Computed values

formula	symmetry	case	experiment	theory	remark	result
Be₂Ge₂AsP₃	No. 5	at 600 K	-	DFT-r2SCAN	-	cubic forces at classical thermal displacements percent of harmonic 21; four phonon percent of heat carrying phonons scattering 11; tunnelling percent of conductivity 0.00
RbKSn2As2	P3m1	-	-	r²SCAN+rVV10	-	field gradient Vzz (Rb) -4.42 ×10²¹ V/m²; field gradient's asymmetry (Rb) 0.00; quadrupole coupling size (Rb) 14.3 MHz; highest NQR line (Rb) 7.13 MHz; field gradient Vzz (K) -0.95 ×10²¹ V/m²; field gradient's asymmetry (K) 0.00
NbOI₂ (niobium oxide diiodide)	No. 5	at 300 K	-	r²SCAN+rVV10	-	median speed (heat carriers along the worst direction) 1.1 km/s; median lifetime (heat carriers along the worst direction) 65 ps
Ta₄Nb₅V	No. 123	-	-	DFT-r2SCAN	-	bulk modulus 175 GPa
amorphous Zr63N37	-	-	-	DFT-r2SCAN	a learned potential made the glass; some cells are partly ordered; this method failed its lab check	total thermal conductivity (600 K) 6.24 W/(m K)
SrScPd₂Al (100)	No. 119	6.4 Å film	-	DFT-r2SCAN	-	density of states within about 0.2 eV of the Fermi level 0.699 states/eV per atom
Y₂CoCrO₆	No. 14	-	-	r²SCAN+U and HSE06	-	strongest infrared line 497 cm-1; strongest infrared line's intensity 1419 km/mol; total infrared intensity 8350 km/mol; highest polar longitudinal frequency 714 cm-1
AgInTe₂ (silver indium telluride)	No. 115	at 300 K	-	r²SCAN+rVV10	-	lattice thermal conductivity within one 100 nm grain (a) 1.4 W/(m K); lattice thermal conductivity within one 100 nm grain (b) 1.4 W/(m K); lattice thermal conductivity within one 100 nm grain (c) 0.90 W/(m K)
La₃RuAg	No. 62	-	-	DFT-r2SCAN	-	states at the Fermi level per eV per atom of its element (La 5d) 0.91; states at the Fermi level per eV per atom of its element (La 4f) 0.084; states at the Fermi level per eV per atom of its element (Ru 4d) 0.20; states at the Fermi level per eV per atom of its element (Ag 4d) 0.037
CsYHgSe3	Cmcm	-	density 5.954 g/cm³ (orthorhombic, single crystal, 153 K, calculated from X-ray cell)	r²SCAN+rVV10	-	energy above hull 0.0 meV/atom; cohesive energy 3.79 eV/atom; density 5.91 g/cm³; formation energy with spin-orbit coupling -1.473 eV/atom
cubic AlAs (110) with an orthorhombic NiGe (101) overlayer	-	-	-	r²SCAN+rVV10	-	shortest distance across 2.31 Å; interface dipole 0.0475 eV
Ni₄PdAlP (101)	No. 123	terminated by half a layer of Pd over Ni	-	DFT-r2SCAN	-	tensile surface stress averaged over directions 1.7 N/m
Zn₂TeF₈	No. 12	-	-	DFT-r2SCAN	-	energy of formation -2.30 eV/atom
TaVO₄	No. 65	-	-	r²SCAN+U	-	density 7.36 g/cm³; energy above competing phases 39 meV/atom
K₃Co₂F₇ (311)	No. 5	terminated by KF over Co and 2 F	-	r²SCAN+U	-	calculated gap at face 3.59 eV
InGaTeS₅	No. 1	-	-	PET-OMAD-S (machine-learned potential)	-	elastic Debye temperature 140.4 K
SrIr4P3	P4/mmm	-	-	DFT-r2SCAN	-	reflectance (450 nm) 47 %; reflectance (550 nm) 48 %; reflectance (633 nm) 49 %; reflectance (650 nm) 49 %
Ru₂SiB₂	No. 139	-	-	DFT-r2SCAN	-	states at the Fermi level per eV per atom of its element (Ru 4d) 0.19; states at the Fermi level per eV per atom of its element (Si 3p) 0.17; states at the Fermi level per eV per atom of its element (B 2p) 0.12
C₁₁H₁₁NO₆	No. 2	-	-	r²SCAN+rVV10	-	field gradient Vzz (N) -2.40 ×10²¹ V/m²; field gradient's asymmetry (N) 0.16; quadrupole coupling size (N) 1.18 MHz; highest NQR line (N) 0.936 MHz
MgZn4Te5	R-3m	-	-	DFT-PBEsol	without LO-TO splitting	top optical phonon 219 cm-1
Cs₃(NH₃)₄F₃	No. 220	-	-	DFT-r2SCAN	-	rms displacement along one axis at 0 K (Cs) 0.051 Å; rms displacement along one axis at 0 K (N) 0.085 Å; rms displacement along one axis at 0 K (H) 0.143 Å; rms displacement along one axis at 0 K (F) 0.081 Å
C20H12FeN8Pt	P-1	-	-	r²SCAN+rVV10	-	shear modulus 13.7 GPa; Young's modulus 35.2 GPa; Poisson ratio 0.29; density 2.25 g/cm³; hydrostatic bulk modulus 18.0 GPa; universal anisotropy index 18
AgZnPS₄	No. 33	native silver interstitial (Agᵢ)	-	r²SCAN with HSE06 band edges	-	transition level above valence band (-1/-3) 3.31 eV; transition level below conduction band (-1/-3) 0.09 eV
MgSnO3	R3c	-	-	DFT-r2SCAN	without LO-TO splitting	top optical phonon 699 cm-1
BaMg3TiN4	Cm	Ba vacancy	-	DD-RSH-CAM	-	transition level above valence band (-1/-2) 1.41 eV; transition level below conduction band (-1/-2) 2.39 eV
Chevrel phase CaMo₆Se₈	-	-	-	DFT-r2SCAN	-	interband ε2 (0.5 eV) 10; interband ε2 (0.75 eV) 8.7; interband ε2 (1 eV) 4.9; interband ε2 (1.25 eV) 3.4; interband ε2 (1.5 eV) 2.4; interband ε2 (2 eV) 5.2
CoPt3	P4/nmm	-	Co0.25Pt0.75 (Pm-3m): saturation moment per atom 0.61 μB	MS0	-	net moment 0.62 μB/atom
Ti₂S₃ (titanium(III) sulfide)	No. 15	-	-	DFT-r2SCAN	-	largest spin moment within a sphere 0.28 μB
Ta₃Be₂	No. 127	-	-	DFT-PBEsol	-	density of states within about 0.2 eV of the Fermi level 0.823 states/eV per atom; shear modulus (Hill average) 110.2 GPa; Young's modulus (Hill average) 278.5 GPa; elastic constant C11 334.1 GPa; elastic constant C12 98.24 GPa; elastic constant C13 150.5 GPa
Cu₂ZrTe₃	No. 12	-	-	r²SCAN+rVV10	-	bulk over shear modulus 1.89; longitudinal sound speed 3.52 km/s; transverse sound speed 1.96 km/s; mean sound speed 2.18 km/s; Debye temperature 222 K; minimum lattice thermal conductivity 0.49 W/(m K)
SrSn₅	No. 191	-	-	SOGGA11	-	bulk modulus 39 GPa
Cr2SnV3(PO4)6	P1	-	-	DFT-HSE06	-	calculated band gap 0.53 eV